First-principles data

compound	space group	case	theory	remark	result	experimental value
Tl2Ag3InTe4	Pmn21	-	r2SCAN+rVV10	-	shear modulus 13.7 GPa; Young's modulus of elasticity 36.4 GPa	-
Si$_3$N$_4$	Fd$\bar{3}$m	using the Ge$_3$N$_4$ cell parameters	HSE06@PBE	-	calculated E$_g$ (direct) 4.016 eV	unstrained Si3N4 (γ, spinel, Fd-3m): band gap = 5.05 eV
Pd$_3$PtIn$_4$	Im$\bar{3}$m	-	r2SCAN, from the optical spectrum	-	intraband plasma frequency 7.37 eV	-
VSbO4	Cc	-	r2SCAN	-	density 5.26 g/cm^3; cohesive energy (E$_{coh}$) 5.14 eV per atom	VSbO4 (P42/mnm): density = 5980 kg/m³, or 5.98 g/cm³
AlB2N2P	I-4m2	-	SevenNet-0 (machine-learned potential)	doubtful: it relaxed to a cell whose proportions differ from the given one's by over 8%	volume per atom 9.1 Å3/atom	-
ZrPtGe	F$\bar{4}$3m	-3% uniaxial deformation along [110]	GW (G0W0 from PBE)	-	calculated E$_g$ (direct) 2.164 eV	-
Th$_2$Hg	I4/mcm	-	r2SCAN	-	volume per atom 29.6 Å3/atom	volume = 29.13 Å³/atom (diffraction)
cuprite Cu$_2$O	-	under biaxial strain of -0.5% in the (001) plane	RPBE	-	electron effective mass m* 0.94 m₀	unstrained Cu2O (Pn-3m): electron mass = 0.98 m_e